Task: estimate the r2SCAN meta-GGA result for lithium silver telluride (Li3AgTe) [P63/m, No. 176] (remark: without LO-TO splitting).
Answer: top optical phonon 335 cm-1

Q: What does DFT (PBEsol) give for strontium magnesium bromide (SrMgBr2) [R-3m, No. 166] (remark: without LO-TO splitting)?
A: The top optical phonon is 167 cm-1.

Q: What does r2SCAN meta-GGA give for barium titanium oxide (Ba4Ti3O10) [Fmm2, No. 42] (remark: without LO-TO splitting)?
A: The top optical phonon is 653 cm-1.

Task: estimate the DFT (PBEsol) result for intermetallic Sr2Pt2InSn3 [Cm, No. 8] (remark: without LO-TO splitting).
Answer: top optical phonon 164 cm-1

Q: What does DFT (PBEsol) give for rutile GeO2 [P42/mnm] (-1.5% biaxial strain in the (110) plane) (remark: without LO-TO splitting)?
A: The top optical phonon is 852 cm-1.
When unstrained GeO2 (rutile, P42/mnm) is measured, the highest zone-centre phonon is 870 cm⁻¹ (single crystal, B2g, Raman).

Task: estimate the HSE06 hybrid DFT result for yttrium osmium phosphide (YOs2P2) [I4/mmm, No. 139] (remark: without LO-TO splitting).
Answer: top optical phonon 477 cm-1

Q: What does CHGNet 0.3.0+D3(BJ) (machine-learned potential) give for orthorhombic YInO3 (+3% equibiaxial strain in (001), other strain components zero) (remark: without LO-TO splitting)?
A: The top optical phonon is 555 cm-1.
Experimentally, unstrained YInO3 (P63cm) has a highest zone-centre phonon of 611 cm⁻¹ (powder, 295 K, Raman).

Task: estimate the DFT (PBEsol) result for PtPd6Au2 [C2/m] (remark: without LO-TO splitting).
Answer: top optical phonon 205 cm-1

Task: estimate the r2SCAN meta-GGA result for Li8Al6Ti6TaNb9O50 [P1] (remark: without LO-TO splitting).
Answer: top optical phonon 1057 cm-1

Task: estimate the PET-OMat-S (machine-learned potential) result for barium calcium niobium oxide (BaCaNb2O6) [Fm-3m, No. 225] (under 7.5 GPa) (remark: without LO-TO splitting).
Answer: top optical phonon 830 cm-1

Task: estimate the EAM (force field) result for Ta4Ni3 [P6/mmm] (remark: without LO-TO splitting).
Answer: top optical phonon 337 cm-1

Q: What does r2SCAN meta-GGA give for NdIr2Cd [Pmma] (remark: without LO-TO splitting)?
A: The top optical phonon is 186 cm-1.

Task: estimate the DFT (PBEsol) result for VTiSiC3 [P3m1, No. 156] ([11-20], [1-100] shear strain component = +3.6%) (remark: without LO-TO splitting).
Answer: top optical phonon 781 cm-1

Task: estimate the r2SCAN meta-GGA result for LaIrIn5 [P4/mmm] (remark: without LO-TO splitting).
Answer: top optical phonon 173 cm-1

Task: estimate the r2SCAN meta-GGA result for intermetallic NbRu2Ni [P4/mmm, No. 123] (remark: without LO-TO splitting).
Answer: top optical phonon 233 cm-1

Task: estimate the PET-OMAD-S (machine-learned potential) result for titanium molybdenum nitride (Ti3MoN4) [P-6m2, No. 187] (remark: without LO-TO splitting).
Answer: top optical phonon 613 cm-1

Task: estimate the r2SCAN meta-GGA result for CuInZrSe2S [Cmcm] (remark: without LO-TO splitting).
Answer: top optical phonon 318 cm-1

Task: estimate the r2SCAN+D3(BJ) result for YZnNS [R-3m, No. 166] (remark: without LO-TO splitting).
Answer: top optical phonon 474 cm-1

Q: What does r2SCAN+rVV10 give for strontium calcium gold antimonide (SrCaAuSb) [F-43m, No. 216] (remark: without LO-TO splitting)?
A: The top optical phonon is 154 cm-1.

Q: What does PET-MAD-S 1.6 (machine-learned potential) give for NaSrRhF6 [P312] (remark: without LO-TO splitting)?
A: The top optical phonon is 524 cm-1.

Task: estimate the r2SCAN meta-GGA result for Co2AlGe2 [P-3m1] (-2% biaxial strain in the (0001) plane) (remark: without LO-TO splitting).
Answer: top optical phonon 387 cm-1

Q: What does r2SCAN+U give for barium manganese oxide (Ba3Mn2O6) [I4/mmm, No. 139] (remark: without LO-TO splitting)?
A: The top optical phonon is 518 cm-1.

Q: What does r2SCAN meta-GGA give for Bi2CuIrO8 [Cmmm] (remark: without LO-TO splitting)?
A: The top optical phonon is 659 cm-1.

Q: What does DFT-LDA give for L12 PtAu3 (remark: without LO-TO splitting)?
A: The top optical phonon is 169 cm-1.

Task: estimate the rigid-ion Morse (force field) result for SnGeSi2O8 [Pm, No. 6] (remark: without LO-TO splitting).
Answer: top optical phonon 969 cm-1

Task: estimate the DFT (PBEsol) result for zinc-blende SrO [F-43m, No. 216] (remark: without LO-TO splitting).
Answer: top optical phonon 329 cm-1
Measurements on SrO (Fm-3m) find a highest zone-centre phonon of 227 cm⁻¹ (infrared dielectric response).

Task: estimate the r2SCAN+U result for Fe2GeO5 [P-1, No. 2] (remark: without LO-TO splitting).
Answer: top optical phonon 812 cm-1

Task: estimate the r2SCAN meta-GGA result for Li4AuNI2 [Immm, No. 71] (remark: doubtful: two programs disagree under PBEsol; without LO-TO splitting).
Answer: top optical phonon 633 cm-1

Task: estimate the DFT (PBEsol) result for La3CoSn [Pm-3m] (-0.8% biaxial strain in the (111) plane) (remark: without LO-TO splitting).
Answer: top optical phonon 139 cm-1

Q: What does SOGGA give for gallium aluminum antimonide (Ga3AlSb4) [Amm2, No. 38] ([001] axis strained uniaxially by +1.2%) (remark: without LO-TO splitting)?
A: The top optical phonon is 325 cm-1.

Task: estimate the r2SCAN meta-GGA result for VRh [Pm-3m] (remark: without LO-TO splitting).
Answer: top optical phonon 183 cm-1

Q: What does DFT (PBEsol) give for intermetallic TaCo3Zn2 [P4/mmm, No. 123] (remark: without LO-TO splitting)?
A: The top optical phonon is 262 cm-1.